Computed values

Within r2SCAN, A15 Ti$_{3}$Pt is found to have a room-temperature resistivity of 91.2 μΩ-cm.

K2CuF4 (Cmce) was studied in r2SCAN, where its formation energy per atom equals -2.56 eV/atom.

Ra$_{2}$LaI$_{2}$Br$_{5}$ (P2$_{1}$/m) was studied in r2SCAN, of the electrons alone, where its optical anisotropy Δn equals 0.084 and its real part of the refractive index equals 1.974.

Lu$_{2}$Pt$_{2}$Sn (P4/mbm) was studied in PBE, where its V/N equals 21.3 Å3/atom.

Within PBE+D3(BJ), a sheet of As2Se3 (C2/m) (1 layer) is found to have a cleaving energy of 0.49 J/m^2.

NaMn$_{2}$FeO$_{6}$ (Pmc2$_{1}$) was studied in HSE06, where its calculated smallest valence-to-conduction band separation at the same k-point equals 2.72 eV.

Within PBEsol, CsPbClF2 (P3m1) is found to have a maximum longitudinal piezoelectric stress coefficient of 0.39 C/m², a d$_{33}$,max of 28.7 pC/N, a piezoelectric voltage coefficient g$_{33}$ along the direction of its maximum of 190.0 mV m/N, a maximum shear piezoelectric coefficient of 56.6 pC/N, a hydrostatic piezoelectric coefficient d$_{h}$ of 0.1 pC/N and a max. k_t² of 2.8 %.

Within PBEsol, 3C-SiC (F-43m) (+2% uniaxial strain along [110], other dimensions held) is found to have a hole effective mass m$_{h}$* harmonically averaged over directions of 0.487 mₑ, an elastic strain energy of 5.773 meV per atom and a uniaxial stress σ (positive in tension) of 9.571 GPa. When unstrained SiC (3C, F-43m) is measured, the hole mass is 0.45 m_e.

Mg2Pb (Pnma) was studied in r2SCAN, where its formation energy per atom equals -0.11 eV/atom. Measurements on Mg2Pb (Fm-3m) find a formation enthalpy of -52.72 kJ/mol.

Within HSE06, Rb$_{2}$SnTa$_{2}$O$_{7}$ (Fmm2) is found to have a calculated energy gap of 3.27 eV.

sodium acid fluoride (R-3m) was studied in HSE06, where its V/N equals 12.0 Å3/atom. Experimentally, NaHF2 (R-3m) has a volume of 11.98 Å³/atom (diffraction).

Within r2SCAN+rVV10, TlPb$_{2}$Te$_{4}$ (P-3m1) is found to have a formation energy per atom of -0.32 eV/atom.